Simulation summary

| Formula | Space group | System | experiment | Theory | Result |
|---|---|---|---|---|---|
| Si5 Sn1 | No. 156 | - | - | HSE06 | theoretical E<sub>g</sub>^dir 1.043 eV |
| Cl6 Rb2 Sn1 | No. 225 | - | volume = 28.94 Å³/atom (diffraction) | r²SCAN+rVV10 | volume 27.9 A^3/atom |
| Cs1 Te2 Tl1 | No. 140 | - | - | HSE06 | formation enthalpy -0.65 eV atom⁻¹ |
| K1 Pd1 Pt1 Zn3 | No. 187 | - | - | r2SCAN | D<sub>calc</sub> 7.89 g/cm³; decomposition energy (negative if stable) 76 meV per atom; atomization energy per atom 2.89 eV atom⁻¹; electronic density of states at the Fermi level N(E<sub>F</sub>) 0.31 per eV per atom |
| Li1 Mg1 P1 S4 | No. 82 | - | - | r2SCAN | volume 22.8 A^3/atom |
| Ge1 Se1 Te3 Zr1 | No. 31 | - | - | HSE06 | theoretical E<sub>g</sub> (direct) 1.39 eV; theoretical E<sub>gap</sub> with SO coupling 1.09 eV |
| defect chalcopyrite HgGa<sub>2</sub>Se<sub>4</sub> | No. 82 | - | bulk modulus = 39 GPa (powder, high-pressure XRD to 13.2 GPa in methanol-ethanol) | PET-OMAD-S (machine-learned potential) | bulk modulus B<sub>0</sub> 35 GPa |
| Hg1 S3 Te1 Zn3 | No. 8 | - | - | MACE-MPA-0 (machine-learned potential) | isotropic shear modulus μ (Hill approximation) 19.08 GPa; aggregate Young's modulus Y (VRH) 50.63 GPa |
| Au3In | Pmmn | (001) surface, another cut | - | r²SCAN+rVV10 | surface energy 0.93 J/m² |
| Cs2NaInF6 | Fm-3m | - | density = 4.87 g/cm³ (K2NaCrF6 type, X-ray density) | HSE06 | theoretical E<sub>g</sub> (direct) 7.78 eV; D<sub>calc</sub> 4.76 g/cm³; decomposition energy (negative if stable) -32 meV per atom |
| CaCo2As2 | I4/mmm | - | - | r2SCAN | bulk modulus B<sub>0</sub> 92 GPa |
| Li5 Pt1 Sr1 | No. 123 | - | - | r2SCAN | largest atomic magnetic moment 0.04 μB; magnetization 0.02 T; magnitude of the spin polarization at the Fermi level 10 %; energy change from FM to the most stable non-FM ordering 4 meV per magnetic atom |
| 3R-ZrCl<sub>2</sub> | - | - | ZrCl2 (phase not stated): formation enthalpy = -520 kJ/mol | rev-vdW-DF2 | formation enthalpy -1.88 eV atom⁻¹ |
| O9 Po3 W1 | No. 148 | - | - | an optimally tuned hybrid (PBE-based) | tuned amount of Fock exchange in the short range 19.6 %; spread Ω of the Wannier function used in the optimal tuning 1.17 Å² |
| Ge2 N4 Si1 | No. 11 | (010)-oriented surface, 7.6 Å thick | - | LDA | CBM depth below vacuum 5.15 eV |
| Cu2ICl | P-4m2 | - | - | PBEsol | aggregate shear-wave velocity V<sub>S</sub> 1.579 km s⁻¹; Θ<sub>D</sub> (elastic) 188.7 K |